Calculated properties

DD-RSH-CAM predicts that a fluorine substitutional on selenium (FSe) in bismuth diselenide (BiSe2) (C2/m, no. 12) (Wyckoff site 4i, x = 0.35, y = 0, z = 0.39) has a (+1/0) thermodynamic transition level above the valence band edge of 1.06 eV and a donor ionization energy (+1/0) of 0.00 eV.

r2SCAN+rVV10 gives KGaHfCl6 (P-31c) a density of states effective mass for electrons of 2.9 m_0, an effective conduction band density of states (300 K) of 1.3e+20 cm^-3, an E_CB2 − E_CB1 of 0.21 eV, an effective mass of holes of 0.84 m_0, a density of states effective mass of holes of 0.82 m_0 and an effective DOS Nv (T = 300 K) of 1.9e+19 cm^-3.

r2SCAN+U predicts that BaTi6O12 (P-1) has an absolute difference between majority- and minority-spin VBM energies of 2.79 eV and an opposite-spin conduction band edge above the CBM of 0.09 eV.

DFT-r2SCAN gives CmSbS (P4/nmm, no. 129) a total magnetic moment of 0.00 μB per formula unit.

DFT-r2SCAN gives Pt2Pd2Sr2P3 (I-4m2, no. 119) a g(EF) of 0.33 per eV per atom.

DFT-PBEsol gives the (10-10) surface of K2Mg2Si2O7 (P-31m) (13.2 Å film) a surface ionization energy of 4.15 eV.

r2SCAN+rVV10 gives copper(II) hydrogen selenite (Cu(HSeO3)2) (P21/c, no. 14) an enthalpy of formation of -0.89 eV per atom.

DFT-r2SCAN predicts that chalcopyrite zinc silicon nitride has a centre of the most intense infrared absorption band of 718 cm^-1, an integrated IR intensity (strongest peak) of 1354 km/mol, a total integrated IR intensity of 4111 km/mol and a max. polar LO freq. of 1020 cm^-1.

r2SCAN+rVV10 predicts that ScAl3(110) on a ScGe(010) substrate has a work of separation of 2.25 J/m2, a shortest interatomic distance across the interface of 2.56 Å and a V_CPD of 1.27 eV.

r2SCAN+rVV10 predicts that P-6m2 MoP(10-11) on I-42d CuAlS2(101) has a shortest interatomic distance across the interface of 2.22 Å and a dipole potential step across the interface of -0.41 eV.

HSE06 with spin–orbit coupling gives holes in RhBO3 (R-3c) a thermoelectric power at 900 K and a carrier density of 1e+18 cm⁻³ of 890 μV K⁻¹, a thermoelectric power at 900 K and a carrier density of 1e+19 cm⁻³ of 691 μV K⁻¹, a thermoelectric power at 900 K and a carrier density of 1e+20 cm⁻³ of 493 μV K⁻¹ and a thermoelectric power at 900 K and a carrier density of 1e+21 cm⁻³ of 295 μV K⁻¹.

r2SCAN+U gives V4CrLi3O8 (C2/m, no. 12) a local magnetic moment on Cr of 2.42 Bohr magnetons.

DFT-r2SCAN predicts that Ga2CoTi (Cmcm, no. 63) has a Ti-site Vzz of -3.09 ×10²¹ V/m², a Ti-site field-gradient asymmetry parameter of 0.01, an absolute value of eQV_zz/h at the titanium nucleus of 18.4 MHz, a position of the highest-frequency peak in the titanium NQR spectrum of 3.95 MHz, a Co-site Vzz of -2.20 ×10²¹ V/m² and a Co-site field-gradient asymmetry parameter of 0.39.

r2SCAN with spin–orbit coupling predicts that C10H18P2Sn (C2/c, no. 15) has a SOC-induced valence-band spin splitting of 0.00 meV, a valence-band spin-splitting constant of 0.00 eV Å, an energy separation of the spin-split conduction bands of 0.00 meV and a k-linear conduction-band spin-splitting coefficient of 0.00 eV Å.

r2SCAN+rVV10 predicts that I4/mcm TiSb2(110) on P41212 Ti5Si4(001) has a work of separation of 2.62 J/m2, a shortest interatomic distance across the interface of 2.50 Å and a V_CPD of 1.04 eV.

DFT-r2SCAN gives a-Cu-B-P (22 at.% B and 22 at.% P, balance Cu) (remark: a learned potential made the glass) a specific heat capacity in the harmonic approximation at 500 K of 0.519 J/(g K) and a specific heat capacity in the harmonic approximation at 600 K of 0.529 J/(g K).

r2SCAN+U gives Mn3CoMgO8 (C2/m, no. 12) a distance to the convex hull of 80 meV atom⁻¹ and a crystal density of 4.47 g/cc.

As measured, unstrained U2RuGa8 (P4/mmm) has a volume of 18.53 Å³/atom (diffraction). DFT-r2SCAN predicts that U2RuGa8 (P4/mmm) (+1.6% uniaxial strain along [001]) (remark: not the ground state; doubtful) has an average volume per atom of 18.8 A^3/atom.

DD-RSH-CAM gives the silicon self-interstitial (Si_i) in ringwoodite (magnesium orthosilicate) (remark: further charges may be stable) a (+4/+2) thermodynamic transition level above the valence band edge of 4.55 eV, a (+4/+2) thermodynamic transition level below the conduction band edge of 4.63 eV, a (+2/+1) thermodynamic transition level above the valence band edge of 5.81 eV, a (+2/+1) thermodynamic transition level below the conduction band edge of 3.37 eV, a (+1/0) thermodynamic transition level above the valence band edge of 6.45 eV and a donor ionization energy (+1/0) of 2.74 eV.

GW (G0W0 from r2SCAN) predicts that Mo2La3O10 (P1, no. 1) has a separation of the spin-resolved conduction band edges Ec↑ and Ec↓ of 0.09 eV, a renormalisation factor Z at the valence-band maximum of 0.72 and a quasiparticle renormalization factor Z at the CBM of 0.75.

Experiment gives GaMnCo2 (Fm-3m) a resistivity of 130 μΩ cm (L2_1 full Heusler, single crystal, 290 K, electrical transport). phonons alone in PBEsol, with the spins held in order, at 300 K gives Heusler GaMnCo2 (Fm-3m, no. 225) an electron-phonon resistivity ρe-ph at room temperature of 28.22 μΩ-cm.

DFT-r2SCAN predicts that ZnCu2Ni5 (I4/mmm, no. 139) has a volume dependence of the magnetic moment, ∂ln m/∂ln V of 1.59 and a bulk modulus (K) of 191 GPa.

In experiments on NiS (P63/mmc), the volume is 13.71 Å³/atom (300 K, diffraction). DFT (LDA) gives NiAs-type nickel monosulfide an average volume per atom of 12.5 A^3/atom.

r2SCAN+U gives InFeTeO6 (P42nm, no. 102) a Fe c-axis RMS displacement at 298 K of 0.057 Å, a u_rms,⊥c(Fe, 298 K) of 0.068 Å, an In c-axis RMS displacement at 298 K of 0.054 Å, a u_rms,⊥c(In, 298 K) of 0.067 Å, a Te c-axis RMS displacement at 298 K of 0.047 Å and a u_rms,⊥c(Te, 298 K) of 0.052 Å.